Calculated properties

Within PBEsol, zinc-blende ZnS (F-43m, #216) (at 2.5 GPa) is found to have a volume of 18.7 Å³/atom. As measured, ZnS (F-43m) at ambient pressure has a volume of 19.78 Å³/atom (diffraction).
Within r2SCAN+U, GeWO4 (C2/m, #12) is found to have a largest atomic moment of 0.64 μB, a magnetisation of 0.00 T and a lead of parallel spins over the best other order of -234.4 meV per magnetic atom.
c-hafnium(IV) oxide was studied in PBE, where its volume equals 11.0 Å³/atom. As measured, it has a volume of 11.15 Å³/atom (diffraction).
Within HSE06, K3As2F9 (R32, #155) is found to have a calculated band gap of 6.24 eV.
Within r2SCAN, KSc2SbSe2 (P-3m1, #164) is found to have a volume of 26.1 Å³/atom.
Within HSE06, Ba2BiCoO6 (I4/mmm, #139) is found to have a volume of 14.0 Å³/atom.
Within the Wannier-Mott model (on r2SCAN's masses and permittivity), tetragonal germanium disulphide (I-42d, #122) is found to have a binding energy of the exciton by the Wannier-Mott model of 0.258 eV and a radius of the exciton by the Wannier-Mott model of 5.1 Å.
AlBN2 (R3m) was studied in PET-OMAD-S (machine-learned potential), where its elastic constant C44 equals 139.1 GPa, its Poisson's ratio (Hill average) equals 0.251, its Vickers hardness (empirical estimate) equals 22.42 GPa, its longitudinal speed of sound in a polycrystal equals 11.59 km/s, its transverse speed of sound in a polycrystal equals 6.678 km/s and its elastic Debye temperature equals 1095 K.
SeOCl2 (Pnma, #62) was studied in r2SCAN+D4, where its formation energy equals -0.58 eV/atom.
Mo2CClF (P3m1, #156) was studied in vdW-DF-cx, where its density equals 5.98 g/cm³ and its energy above competing phases equals 211 meV/atom.
body-centered cubic elemental lithium (-1.5% biaxial strain in the (111) plane) was studied in r2SCAN, where its density of states within about 0.2 eV of the Fermi level equals 0.437 states/eV per atom, its mean Fermi velocity equals 9.265 10⁵ m/s, its Drude plasma energy (mean over directions) equals 7.009 eV, its Drude plasma energy (in the basal plane) equals 7.040 eV, its Drude plasma energy (along c) equals 6.946 eV and its resistivity times mean free path, ρλ (mean over directions) equals 9.525 10⁻¹⁶ Ω m². When unstrained Li (Im-3m) is measured, the plasma energy is 6.4 eV (by fitting optical data).
Ba2CrTaO6 (Fm-3m, #225) was studied in r2SCAN, where its density equals 7.67 g/cm³, its energy above competing phases equals -77 meV/atom and its cohesive energy equals 6.38 eV/atom.
Within PBEsol, alpha-lead tin tetrafluoride is found to have a calculated band gap of 3.33 eV. Experiment gives PbSnF4 (fluorite, Fm-3m) a band gap of 3.5 eV (quenched to room temperature).
Within PBE, ThB4 (P4/mbm) is found to have a volume of 10.8 Å³/atom. In experiments on it, the volume is 10.83 Å³/atom (diffraction).
Cu2GeBr4 (Cmmm, #65) was studied in r2SCAN+rVV10, where its formation energy equals -0.38 eV/atom.
Within r2SCAN+D4, MoO2S (Amm2, #38) is found to have an energy above competing phases of 287 meV/atom.